Calculated properties

Al6B19N5O30 (R3m) by r²SCAN, harmonic, at constant volume → harmonic heat capacity CV at 298 K (r2SCAN) 690 J/(mol K)
O3-CoNaO2 (R-3m) by PBEsol → orientation-averaged linear thermal expansion coefficient αL(300 K) 10.11 ppm/°C, Grüneisen parameter at 300 K 1.364, Cp at 300 K 75.48 J/(mol K), S(298.15 K) 60.24 J/(mol K) [experiment: linear thermal expansion coefficient = 17.1 10⁻⁶/K (O3-type layered, powder, along c, 300 K, temperature-dependent synchrotron XRD)]
ThTc2Si2 (I4/mmm), element: Tc by PBEsol, harmonic → upper bound over lower bound of the lowest phononic bandgap from DFT-PBEsol (taken as 1 without a gap) 1.4, ZPE (PBEsol) 40.2 meV/atom, vibrational entropy at 298 K (PBEsol) 153.0 J/(mol K), mean vibration frequency ⟨ω⟩ of technetium atoms with the PBEsol functional 172 cm⁻¹, mean force constant of Tc (PBEsol) 216 N/m, Tc RMS thermal displacement per Cartesian direction at 0 K from PBEsol 0.0358 angstrom
rhombohedral Sb by PBEsol → minimum optical phonon frequency ω_min at the Γ point (imaginary modes negative) 88.61 cm⁻¹, orientation-averaged linear thermal expansion coefficient αL(300 K) 10.57 ppm/°C, Grüneisen parameter at 300 K 0.984, Cp at 300 K 24.79 J/(mol K), S(298.15 K) 46.12 J/(mol K) [experiment: linear thermal expansion coefficient = 10.8 10⁻⁶/K (rhombohedral, 273 to 373 K), Grüneisen parameter = 0.92 (trigonal, 298 K), heat capacity = 25 J/(mol K) (273 to 373 K), standard entropy = 46 J/(mol K) (trigonal, 298 K)]
rock-salt CsH (Fm-3m) by PBEsol (remark: doubtful) → orientation-averaged linear thermal expansion coefficient αL(300 K) 36.16 ppm/°C, Grüneisen parameter at 300 K 1.023, Cp at 300 K 41.40 J/(mol K), S(298.15 K) 72.18 J/(mol K) [experiment: heat capacity = 40.6 J/(mol K) (298 K)]
HfNi2Ga (Fm-3m) by PET-OMAD-S (machine-learned potential) → minimum optical phonon frequency ω_min at the Γ point (imaginary modes negative) 118.5 cm⁻¹, orientation-averaged linear thermal expansion coefficient αL(300 K) 14.08 ppm/°C, Grüneisen parameter at 300 K 2.331, Cp at 300 K 98.48 J/(mol K), S(298.15 K) 150.32 J/(mol K)
NaAgBi2S4 (C2) by PBEsol, harmonic → vibrational entropy at 298 K (PBEsol) 312.8 J/(mol K), lowest cell-doubling zone-boundary phonon frequency from PBEsol (imaginary frequencies given as negative) 18 cm⁻¹, PBEsol maximum zone-center phonon frequency without the nonanalytic term 254 cm⁻¹, centroid of the PBEsol phonon density of states 137 cm⁻¹, ZPE (PBEsol) 25.6 meV/atom, upper bound over lower bound of the lowest phononic bandgap from DFT-PBEsol (taken as 1 without a gap) 1
Zr6RuBi2 (P-62m), element: Ru by PBEsol, harmonic, at constant volume → harmonic Cv(298 K) from PBEsol 216.0 J/(mol K)